Simulation summary

formula  symmetry  system  functional  remark  result  experiment
GdAuTe2  P-421m, tetragonal  -  r²SCAN  the magnetic order is undecided  largest atomic moment 7.02 μB; magnetisation 0.00 T; lead of parallel spins over the best other order -1 meV per magnetic atom  -
ZrTiSe4  P2/m, monoclinic  (001) biaxial strain, ε = -3%  r2SCAN+D3(BJ)  -  lattice constant a 5.906 Å; lattice constant b 3.559 Å; lattice constant c 6.424 Å; density 5.596 g/cm³; mean distance to the nearest neighbour 2.575 Å; shortest distance from Zr to its first shell of neighbours 2.649 Å  -
ScFeRhIr  F-43m, cubic  -  r²SCAN  -  interband ε2 (0.5 eV) 66; interband ε2 (0.75 eV) 44; interband ε2 (1 eV) 33; interband ε2 (1.25 eV) 35; interband ε2 (1.5 eV) 34; interband ε2 (2 eV) 23  -
Sc2Ir5SiB2  P4/mbm, tetragonal  conduction electrons  HSE06 + spin-orbit coupling  -  Seebeck coefficient at 300 K (doping 1e+18 per cm³) -15 μV/K; Seebeck coefficient at 300 K (doping 1e+19 per cm³) -15 μV/K; Seebeck coefficient at 300 K (doping 1e+20 per cm³) -15 μV/K; Seebeck coefficient at 300 K (doping 1e+21 per cm³) -12 μV/K  -
Ca2GaSnN3  C2/m, monoclinic  -  r²SCAN  -  magnetic moment 0.00 μB/atom  -
aramayoite (Ag3BiSb2S6)  -  -  HSE06  -  computed band gap 1.92 eV  -
Bi6O8S  R-3, rhombohedral  -  r2SCANh  -  static dielectric constant 31.0  -
Ca2PtSnO6  P21/c, monoclinic  oxygen-site nitrogen (N_O), 4e site, x = 0.14, y = 0.2, z = 0.45, in the growth limit that most favours the defect  r2SCAN with HSE06 band edges  -  formation energy with Fermi level in mid gap 4.05 eV  -
LiTiRhSn  F-43m, cubic  -  HSE06  doubtful  hole mass (harmonic mean over directions) 0.832 m_e  -
Ti3Mn3N  Fd-3m, cubic  -  PBEsol  -  shear modulus 127 GPa; Young's modulus 322 GPa  -
Fr2NaH3  I4/mmm, tetragonal  -  PBEsol  without LO-TO splitting  highest zone-center phonon 809 cm-1  -
Ti2TaNb  P21/m  2 + 2 superlattice  optB88-vdW  -  density of states within about 0.4 eV of the Fermi level 1.466 states/eV per atom  -
monoclinic ZrO2  P21/c, monoclinic  chromium interstitial (Cr_i), Δμ at the growth limit of lowest defect ΔH_f  r2SCAN with HSE06 band edges  further charges may be stable  formation energy with Fermi level at valence band top (charge +6) -8.33 eV; formation energy with Fermi level at valence band top (charge +5) -8.43 eV; formation energy with Fermi level at valence band top (charge +4) -8.02 eV; formation energy with Fermi level at valence band top (charge +3) -6.90 eV; formation energy with Fermi level at valence band top (charge +2) -4.53 eV; formation energy with Fermi level at valence band top (charge +1) -1.00 eV  -
TlGeI3  R-3, rhombohedral  -  PBEsol  -  static dielectric constant 21.8  -
Ba2Pd2Ag  Immm  -  r²SCAN  -  absorption of a small sphere in water (400 to 700 nm) 20 μm²/μm³; absorption of a small sphere in water (700 to 1350 nm) 7.8 μm²/μm³  -
MoNi3Pt3  P63/m, hexagonal  -  r²SCAN  -  states at the Fermi level 0.72 per eV per atom  -
Ca(OH)Cl  P63mc, hexagonal  chlorine self-interstitial (Cl_i), Δμ at the growth limit of lowest defect ΔH_f  r2SCAN with HSE06 band edges  -  formation energy with Fermi level in mid gap 1.73 eV  -
TiAsTe  Immm, orthorhombic  holes  HSE06 + spin-orbit coupling  -  Seebeck coefficient at 600 K (doping 1e+18 per cm³) 13 μV/K; Seebeck coefficient at 600 K (doping 1e+19 per cm³) 13 μV/K; Seebeck coefficient at 600 K (doping 1e+20 per cm³) 20 μV/K; Seebeck coefficient at 600 K (doping 1e+21 per cm³) 42 μV/K  -
C22H22O4  P-1, triclinic  -  r2SCAN+rVV10  -  elastic constant (C44) 3.3 GPa; elastic constant (C55) 7.2 GPa; elastic constant (C66) 6.8 GPa; elastic constant (C14) -0.8 GPa; elastic constant (C15) -0.2 GPa; elastic constant (C16) 2.0 GPa  -
RuCo2NiSi8  P4/mmm, tetragonal  (001) biaxial strain, ε = +1%  r²SCAN  -  energy relative to the unstrained cell 1.047 meV/atom; mean in-plane stress, positive in tension 1.157 GPa  -
Ni3AgSb8  R-3  -  r²SCAN  -  states at the Fermi level 0.32 per eV per atom  -
C2H4ONF  P-1, triclinic  -  r2SCAN+rVV10  -  volume 8.5 Å³/atom  volume = 9.67 Å³/atom (diffraction)
Hf3Pt12In  P4/mmm, tetragonal  -  r²SCAN  -  states at Fermi level with spin-orbit coupling 0.30 per eV per atom  -
CH4N2Se  P4/nmm, tetragonal  at a pressure of 1 GPa  HSE06+D3  -  computed smallest direct gap 4.782 eV; hole mass (harmonic mean over directions) 1.589 m_e  -
film of cubic CdTe(110) on hexagonal BN(0001)  -  -  r2SCAN+rVV10  -  work of separation 0.20 J/m²; shortest distance across 3.52 Å; interface dipole 0.19 eV  -
K2Li4AsSb  Pmm2, orthorhombic  -  PET-MAD-S 1.6 (machine-learned potential)  -  lowest optical phonon at the zone centre (negative if imaginary) 76.73 cm⁻¹  -
CrSn4Se8  R-3m, rhombohedral  neutral missing selenium atom (V_Se) (3-fold site), 26-atom supercell  r²SCAN  -  density of states within about 0.4 eV of the Fermi level 0.249 states/eV per atom; spin polarisation near the Fermi level 28.60 %; net spin moment of the cell 5.444 μB; largest spin moment on one atom 3.158 μB  -
K3Au3Sb2  R-3m  Au on K's site, site 6c at 0 0 0.42, in the growth that favours it most  r2SCAN+rVV10 with HSE06 band edges  From another starting structure this defect rearranged the whole cell, so a lower form exists, its energies are upper limits, and its levels may be wrong  formation energy with Fermi level at valence band top (charge +2) 0.90 eV; formation energy with Fermi level at valence band top (charge 0) 0.84 eV; formation energy with Fermi level at valence band top (charge -1) 2.42 eV; formation energy with Fermi level at valence band top (charge -2) 3.76 eV  -
half-Heusler LaPdBi  -  -  HSE06  -  computed band gap 0.48 eV  band gap = 0.05 eV (polycrystal, Arrhenius slope of high-temperature resistivity)
C12H10CoKN10  C2/c, monoclinic  -  r2SCAN+rVV10  -  bulk modulus 20 GPa  -
Pd5InP  P4/mmm, tetragonal  -  r2SCAN + spin-orbit coupling  The undoped crystal's own electrons and holes change the coefficient by 10 μV/K or more up to 10²¹ per cm³ at 300 K, up to 10²¹ at 600 K and up to 10²¹ at 900 K, and the second set's often at heavier doping and lower temperature too. Those values, of which some even have their sign reversed, hang on the overlap, and on giving electrons and holes the same relaxation time. r2SCAN can close a real gap  undoped Seebeck coefficient with scattering by density of states (300 K) 4 μV/K; undoped Seebeck coefficient with scattering by density of states (600 K) 9 μV/K; undoped Seebeck coefficient with scattering by density of states (900 K) 11 μV/K  -
BaSr2Ca2F10  I4/mmm, tetragonal  temperature: 300 K  r²SCAN  -  frequency below which heat is carried in 100 nm grains (50%) 82 cm-1; frequency below which heat is carried in 100 nm grains (90%) 236 cm-1  -